Computed values

| Crystal | Symmetry | Case | Method | Remark | Result | observed |
|---|---|---|---|---|---|---|
| Ca4BiPO | I4mm | - | r2SCAN | - | mass-specific isochoric heat capacity at 298 K 0.385 kJ/(kg K) | - |
| SnBa₃TeS₄ | Cmcm | electrons in the conduction band | HSE06 + SOC | - | S (900 K, doping 1e+18 cm⁻³) -598 uV/K; S (900 K, doping 1e+19 cm⁻³) -400 uV/K; S (900 K, doping 1e+20 cm⁻³) -212 uV/K; S (900 K, doping 1e+21 cm⁻³) -72 uV/K | - |
| ZnAs2 | P21/c | O on As's site, site 4e at 0.07 0.74 0.89 | HSE06 | - | donor level (1+/0) above Ev 0.21 eV; donor level (1+/0) below Ec 0.70 eV; acceptor level (0/1-) above Ev 0.40 eV; acceptor level (0/1-) below Ec 0.51 eV | - |
| La2AlSe | Cmcm | - | r2SCAN+rVV10 | - | shortest Al–Al distance 2.71 Å; nearest-neighbour bond length d(La–Se) 3.01 Å | - |
| D019 InTi₃ | - | - | r2SCAN | - | mass per unit volume 5.967 g/cm³; mean NN distance 2.928 Å; a-axis lattice constant 5.900 Å; length of lattice vector c 4.771 Å; closest interatomic contact involving indium 2.938 Å | a = 5.89 Å (D0_19 (Ni3Sn type), 298 K, X-ray diffraction) |
| hexagonal GeSb₂Te₄ | - | - | r2SCAN+rVV10 | - | G 24 GPa; Young's modulus of elasticity 59 GPa | - |
| Zn₃Sc₂La₃ | Immm | - | r2SCAN | metallic, and in good metals electrons carry most of the heat | K/μ 1.86; compressional wave velocity 3.85 km/s; transverse acoustic velocity 2.15 km/s; mean sound velocity vm 2.40 km/s; θD 241 K; minimal lattice thermal conductivity (k_min) 0.52 W/m·K | - |
| Sn2CP4 | Aea2 | - | PBEsol | - | θD from the mean sound velocity 178.1 K | - |
| Ga₃Au₅Sr₂ | Ibam | - | r2SCAN | - | electronic density of states N(EF) with SO coupling 0.38 per eV per atom | - |
| Mg₂Ag₂Sr₃P₄ | P-3m1 | +2% biaxial strain in the (10-10) plane, other dimensions held | r2SCAN | - | E_strain 7.816 meV atom⁻¹; average in-plane normal stress (+ tensile, − compressive) 2.560 GPa | - |
| Ga₂ZnS₂Te₂ | C2 | - | HSE06 | - | atomic volume 26.2 Å³ per atom | - |
| SnMn₂Rb₃Cl₉ | P-3m1 | Mössbauer hyperfine parameters of 119Sn | r2SCAN+rVV10 | - | Sn isomer shift relative to CaSnO₃ or SnO₂ 4.33 mm/s; quadrupole splitting (QS) at the Sn site 0.08 mm/s; Vzz(Sn) -0.93 ×10²¹ V/m²; EFG asymmetry (Sn) 0.00 | - |
| P-3m1 Nd2O3(0001) on P4/nmm NdOCl(001) | - | - | r2SCAN+rVV10 with HSE06 band edges | 4f levels left out | valence band offset Ev(Nd₂O₃) − Ev(NdOCl) 1.70 eV; conduction band offset Ec(Nd₂O₃) − Ec(NdOCl) 1.04 eV | - |
| Al₂Ba₂O₅ | Imma | O self-interstitial (Oᵢ) | r2SCAN with HSE06 band edges | further charges may be stable; The perfect crystal gains by a distortion that a defect or a carrier set off in another calculation, so it is probably unstable at 0 K, and these numbers are for the undistorted form | emission FWHM at room temperature for electron capture in charge state -1 0.77 eV | - |
| Ru₅VSc₄ | P4/mmm | neutral Ru vacancy (Vac_Ru) (site 1 of 3), 40-atom cell | r2SCAN | - | density of states within about 0.4 eV of the Fermi energy 0.580 states/eV per atom | - |
| CeHfTi2O8 | I-4 | - | r2SCAN | - | atomic volume 11.4 Å³ per atom | - |
| CoBaO₂H | P4/mmm | - | MACE-MPA-0 (machine-learned potential) | - | elastic tensor component C11 121.9 GPa; elastic tensor component C12 136.8 GPa; elastic tensor component C13 81.30 GPa; elastic tensor component C33 146.9 GPa; elastic tensor component C44 77.54 GPa | - |
| PaPtCu | P63/mmc | - | r2SCAN | - | plasma energy ħω_p 3.24 eV; root mean square (RMS) electron velocity on the Fermi surface 3.39 ×10⁵ m/s; ρ0 × λ 18.0 ×10⁻¹⁶ Ω m²; minimum plasma frequency 2.90 eV; largest intraband plasma frequency 3.83 eV; ρλ product along the best axis 14.2 ×10⁻¹⁶ Ω m² | - |
| SmAuSn | P63mc | - | r2SCAN | - | second-order elastic constant C11 156 GPa; second-order elastic constant C12 78.2 GPa; second-order elastic constant C13 48.3 GPa; second-order elastic constant C33 115 GPa; second-order elastic constant C44 55.6 GPa | - |
| GaS | P-6m2 | - | HSE06 | - | calculated direct gap Eg^dir 2.73 eV; calculated band gap including spin-orbit coupling 2.39 eV | GaS (P63/mmc): smallest direct gap 2.79 eV (powder, diffuse reflectance), band gap 2.55 eV (derivative of transmittance and reflectance spectra) |
| AlTa₃P₆O₂₄ | R3 | - | r2SCAN | - | optical permittivity ε_opt 2.99; ε_ionic 6.06; index of refraction 1.73; double refraction 0.030; reflectance R (hν < Eg) 0.071; electronic polarisability 44.7 Å³ per formula unit | - |
| Zn₄Hf₃Mg | Pmmm | - | r2SCAN | - | Vzz(Mg) 1.45 ×10²¹ V/m²; EFG asymmetry (Mg) 0.23; magnitude of the Mg quadrupole coupling constant 6.96 MHz; highest ν_NQR(Mg) 2.07 MHz | - |
| Tl₂C₂O₄ | P2₁/c | holes | r2SCAN + SOC | - | S (600 K, doping 1e+18 cm⁻³) 760 uV/K; S (600 K, doping 1e+19 cm⁻³) 562 uV/K; S (600 K, doping 1e+20 cm⁻³) 365 uV/K; S (600 K, doping 1e+21 cm⁻³) 175 uV/K | - |
| In2AsP | Imm2 | - | HSE06 | - | calculated VBM–CBM gap 0.00 eV | - |